DFT results

[r2SCAN+rVV10] Ru5Si3(110) on CaI2(0001) (remark: this method failed a lab check: work of separation): work of separation W_sep = 0.477 J m⁻²
[r2SCAN+rVV10 with HSE06 band edges] SrCa3Te4 (Cmmm), interstitial Ca (remark: further charges may be stable): trap level Et − Ev (2+/1+) = 2.14 eV, trap depth Ec − Et (2+/1+) = 0.17 eV, trap level Et − Ev (1+/0) = 2.27 eV, trap depth Ec − Et (1+/0) = 0.04 eV
[DFT (r2SCAN)] TiGeSb (P4/nmm): percent change in lattice parameter a per 1% change in volume = 0.33, percent expansion of the c axis for 1% volume expansion = 0.34
[DFT (r2SCAN)] gadolinium tetraboride (GdB4) (P4/mbm): reflectance dip wavelength = 440 nm, reflectance at the dip minimum = 29 %
[DFT (r2SCAN)] Mg2ScCr3S8 (R-3m): rms thermal displacement of S atoms parallel to c at 298 K = 0.088 angstrom, √⟨u_⊥c²⟩ of S at 298 K = 0.086 angstrom
[r2SCAN+rVV10] β-W(100) on AlGaN2(010) [wurtzite (10-10)]: minimum interfacial distance = 2.05 angstrom, interface dipole potential = 0.782 eV
[PBE0] Cs4Mg2Cd2Sb3P (Fmm2), at a pressure of 1.5 GPa: theoretical energy band gap = 1.57 eV
[r2SCAN shifted to the HSE06 gap] Cs2Zn4V4O15 (C2/c): refractive index at 589 nm nearly normal to the ab plane = 1.85, refractive index nb at 589 nm = 1.86, principal refractive index at 589 nm (8° from a) = 1.87
[hybrid DFT (HSE06)] La2CuSiAl6 (P4mm): average volume per atom = 19.9 A^3/atom
[DFT (r2SCAN)] CaHf(BO3)2 (R-3): main component Vzz of the EFG tensor at Ca = -1.30 ×10²¹ V/m², asymmetry parameter of the electric field gradient at Ca = 0.00, Ca quadrupolar coupling constant CQ (absolute value) = 1.28 MHz, Ca NQR frequency ν_NQR (highest line) = 0.275 MHz, main component Vzz of the EFG tensor at Hf = -7.27 ×10²¹ V/m², asymmetry parameter of the electric field gradient at Hf = 0.00
[DFT (r2SCAN)] Ho3GaS6 (Cmc21) (remark: without LO-TO splitting): top zone-centre optical mode = 376 cm-1
[r2SCAN+rVV10] C10H11ClO3 (Cc): hull distance = 250 meV per atom, E_coh per atom = 4.76 eV/atom, D_calc = 1.58 g/cm3
[DFT (r2SCAN)] GaAl3N2Sb2 (Cmm2): average volume per atom = 18.8 A^3/atom
[DFT (r2SCAN)] ScV3O9 (C2/c), (10-1) surface plane, outermost layer half a plane of O, subsurface VO, O and O, from the bulk band edges: surface electron affinity = 6.45 eV
[r2SCAN+rVV10] U(C2O4)2·2H2O (C2/c): m(U) = 1.75 Bohr magnetons
[DFT (PBEsol)] Co4HfV3 (Im-3m): near-Fermi-level density of states (DOS, window half-width ≈ 0.4 eV) = 1.168 states/eV per atom, spin polarisation near the Fermi level = 49.63 %, Hill shear modulus = 65.07 GPa, modulus of elasticity (Hill average) = 176.6 GPa, highest Γ-point phonon frequency of the simulation cell = 272.5 cm-1, largest local spin magnetic moment μ_spin = 1.091 Bohr magnetons
[DFT (r2SCAN)] CsBeAs (P63/mmc): D_calc = 4.541 g/cm3, average nearest-neighbor distance = 2.755 angstrom, unit-cell parameter a = 3.915 angstrom, cell parameter along the c axis = 11.95 angstrom, min. NN distance for Be = 2.260 angstrom
[DFT (r2SCAN)] Na5PuO5 (C2/m): nearest-neighbour bond length d(Pu–O) = 2.10 angstrom, nearest-neighbour bond length d(Na–O) = 2.24 angstrom
[DFT (r2SCAN)] La4Si2Sb (I-42d): Sb 5s PDOS per atom integrated over occupied states = 1.5, antimony 5s band centre (filled states only, Fermi level at zero) = -9.31 eV, Sb 5p PDOS per atom integrated over occupied states = 3.6, antimony 5p band centre (filled states only, Fermi level at zero) = -2.57 eV
[hybrid DFT (HSE06)] Rb2KMnO4 (Imm2): theoretical energy band gap = 3.60 eV
[hybrid DFT (HSE06)] Ba2ZnMoO6 (Fm-3m), (110) surface plane, outermost layer 2 O, subsurface Ba2ZnMoO2, from the bulk band edges: surface electron affinity = 3.35 eV
[r2SCAN+rVV10 with HSE06 band edges] Sc2GeTe4 (C2/m), Ga on Ge's site: unpaired electron count at charge 0 = 1, unpaired electron count at charge -1 = 0.00
[r2SCAN+rVV10] Cmcm InPO4(011) on Fm-3m LiBr(100): work of separation W_sep = 0.69 J m⁻², minimum interfacial distance = 1.83 angstrom, interface dipole potential = 0.51 eV
[r2SCAN+rVV10] C3H9N3O2 (P212121): ΔEf = -0.47 eV/atom
[DFT-LDA] PdAuIn2 (Fm-3m), lattice fixed to that of PdNiIn2 (remark: without LO-TO splitting): top zone-centre optical mode = 175 cm-1
[r2SCAN with HSE06 band edges] Ta2Co/AlGaN2(000-1) (remark: this method failed its lab check): n-type barrier height = 1.55 eV, p-type barrier height = 2.64 eV
[DFT (r2SCAN)] BaPdAs (P-6m2): lowest optical-branch frequency at the BZ center (negative for an imaginary mode) = 85.32 cm-1
[r2SCAN+rVV10 with HSE06 band edges] BaS2 (C2/c), Br on S's site: unpaired electron count at charge +1 = 0.00, unpaired electron count at charge 0 = 1, unpaired electron count at charge -1 = 0.00
[AM05] calcium dicarbide (CaC2) (I4/mmm), (001) in-plane biaxial strain of +1.5%: average volume per atom = 16.1 A^3/atom; vs measured: unstrained CaC2 (P-1): volume 16.32 Å³/atom (diffraction)
[HSE06+SOC] SrNiTeO6 (P312), electrons: S (900 K, doping 1e+18 cm⁻³) = -808 μV/K, S (900 K, doping 1e+19 cm⁻³) = -609 μV/K, S (900 K, doping 1e+20 cm⁻³) = -411 μV/K, S (900 K, doping 1e+21 cm⁻³) = -214 μV/K
[DFT (PBEsol)] RbKLi2Cd2Te4 (C222): bulk modulus = 21 GPa
[hybrid DFT (HSE06)] Sc2TeSe2 (Immm): average volume per atom = 27.0 A^3/atom